Task: estimate the r2SCAN meta-GGA result for NbNaSe₂ (space group P6₃/mmc) (at 300 K).
Answer: median speed of heat-carrying phonons along the lowest-κ direction 1.2 km/s and κ-weighted median phonon lifetime for transport along the least conductive direction 6.8 ps

Q: What does r2SCAN meta-GGA give for SnAs₂O₄ (space group P2₁/c) (at 300 K)?
A: The frequency ω at which the normalized cumulative κL of 100 nm grains reaches 50% is 37 1/cm and the frequency ω at which the normalized cumulative κL of 100 nm grains reaches 90% is 496 1/cm.

Task: estimate the r2SCAN meta-GGA result for Cu₂Pt₃Co (space group Cmmm).
Answer: Co-projected spin moment magnitude from a calculation with spin-orbit coupling 2.23 Bohr magnetons

Q: What does vdW-DF-C09 give for WO3 (space group Pm-3m)?
A: The theoretical band gap Eg is 0.44 eV.
In experiments on WO3 (monoclinic), the band gap is 2.6 eV (approximate value).

Q: What does r2SCAN meta-GGA give for TiTa3Co2 (space group Fmm2)?
A: The bare conduction-electron plasma energy Ep is 2.83 eV, the lowest bare plasma energy over all polarisations is 2.76 eV, the first (lowest) plasmon energy is 19.87 eV, the plasmonic quality factor −ε1/ε2 at 633 nm is 0.07, the fraction of incident sunlight absorbed by an opaque specimen is 37 % and the visible light transmittance of a 10 nm film is 17 %.

Q: What does r2SCAN, from the Fermi surface give for Hf₃ScC₄ (space group Pm3̄m)?
A: The average plasma frequency is 5.04 eV.

Task: estimate the PET-OMat-S (machine-learned potential) result for ScTiRu (space group Pmmm).
Answer: VRH shear modulus G 50.28 GPa, polycrystalline Young's modulus (Hill) 130.2 GPa, VRH Poisson's ratio 0.295, longitudinal sound velocity vl (polycrystalline) 5.283 km/s, vt (polycrystal) 2.847 km/s and Debye characteristic temperature from elastic data 365.8 K

Q: What does r2SCAN meta-GGA give for AlAuCu₆ (space group P6̄m2)?
A: The real part ε1 of the complex permittivity for 633 nm light is -16 and the ε2 at 633 nm is 11.

Task: estimate the r2SCAN with HSE06 band edges result for the Hᵢ defect in Ga₂ZnSe₄ (space group P4̄2m).
Answer: transition level ε(+1/-1) measured from the VBM 1.79 eV and transition level ε(+1/-1) measured down from the CBM 0.38 eV

Task: estimate the r2SCAN meta-GGA result for MnZn (space group P4/mmm) (on the lattice of MnAl).
Answer: magnetic moment per atom 1.72 Bohr magnetons per atom

Q: What does r2SCAN meta-GGA give for CaLaPd10 (space group Pmmm)?
A: The DOS at EF is 0.97 per eV per atom.

Q: What does r2SCAN meta-GGA give for Ag₄TiZr (space group P4/mmm)?
A: The saturation magnetization is 0.026 T and the spin polarisation P(EF) is 15 %.

Task: estimate the r2SCAN with HSE06 band edges result for the V_Ni defect in BiNiDy (space group F4̄3m) (in the growth that favours it most).
Answer: energy of defect formation with the Fermi level at the gap centre 0.29 eV

Task: estimate the r2SCAN+SOC result for MgBaSi (space group Pnma) (remark: The undoped crystal's own electrons and holes change the coefficient by 10 μV/K or more up to 10¹⁸ per cm³ at 300 K, up to 10¹⁹ at 600 K and up to 10²⁰ at 900 K, and the second set's often at heavier doping and lower temperature too. Those values hang on the gap, and on giving electrons and holes the same relaxation time. r2SCAN usually makes a gap too narrow. HSE06 gives these bands a gap of 0.37 eV).
Answer: undoped electrical conductivity over relaxation time at 300 K 0.020 ×10¹⁸ per Ω m s, undoped electrical conductivity over relaxation time at 600 K 0.73 ×10¹⁸ per Ω m s and undoped electrical conductivity over relaxation time at 900 K 3.1 ×10¹⁸ per Ω m s

Q: What does MACE-MPA-0 (machine-learned potential) give for Ta₂SrBa₃S₉ (space group P3̄m1)?
A: The lowest optical phonon frequency at Γ (imaginary shown as negative) is -88.25 1/cm.

Q: What does r2SCAN meta-GGA give for the (110) surface plane of WCaBa₂O₆ (space group I4/m) (a half-occupied layer of Ba termination above O)?
A: The change in distance of the outermost Ba atoms from the slab midplane on relaxation is -0.41 Å.

Q: What does r2SCAN meta-GGA give for Co₂Sc₃Ge₃ (space group Cmcm)?
A: The mean atomic spin moment of cobalt including its induced spin density is 0.86 Bohr magnetons.

Task: estimate the r2SCAN+rVV10 result for Rb2SnCl6 (space group Fm-3m).
Answer: volume per atom 27.9 Å^3/atom
Experimentally, it has a volume of 28.94 Å³/atom (diffraction).

Q: What does GGA-PBEsol give for Nb₂Ca₃O₈ (space group C2/m) (remark: without LO-TO splitting)?
A: The top zone-centre optical mode is 827 1/cm.

Task: estimate the vdW-DF2 result for Sn3Si5GeC3 (space group Cm) (-1.5% biaxial strain in the (001) plane).
Answer: E_strain 5.848 meV atom⁻¹ and mean in-plane stress (negative in compression) -3.166 GPa

Task: estimate the r2SCAN meta-GGA result for Sn₄Pd₂Ni (space group R3̄m).
Answer: Ni-site Vzz -3.75 ×10²¹ V/m², EFG asymmetry parameter η at the Ni site 0.00, modulus of the nickel nuclear quadrupole coupling e²Qq/h 14.7 MHz, Ni NQR frequency ν_NQR (highest line) 7.35 MHz, Pd-site Vzz -4.13 ×10²¹ V/m² and EFG asymmetry parameter η at the Pd site 0.00

Q: What does DD-r2SCANH with spin-orbit coupling give for Mg2NbN3 (space group P21/c)?
A: The theoretical band gap Eg is 2.44 eV.

Q: What does r2SCAN meta-GGA give for Ag₂RuSc₈ (space group C2/m)?
A: The interband ε2 averaged over 800–2500 nm is 36.

Task: estimate the r2SCAN meta-GGA result for BeSe (space group P42/mnm) (at 300 K).
Answer: third-order force as a percentage of the second-order force for classical thermal displacements 18, % of heat-carrying phonon scattering from 4ph processes 6 and coherence contribution to lattice thermal conductivity in percent 0.00